How well do first-principles methods describe hercynite (FeAl2O4)?

C12. Calculations give 164 GPa with B3LYP, 166 GPa with vdW-DF3-opt2, 172 GPa with DFT (LDA), 171 GPa with optB86b-vdW, 178 GPa with r2SCAN+rVV10, 174 GPa with DFT (r2SCAN), 174 GPa with PBE0, 169 GPa with LAK, 166 GPa with rev-vdW-DF2, 170 GPa with vdW-DF-cx, 166 GPa with DFT (PBEsol), 173 GPa with hybrid DFT (HSE06), 185 GPa with r2SCAN0 and 183 GPa with HSEsol. Measurements give 182.5 GPa (single crystal, MHz ultrasonics).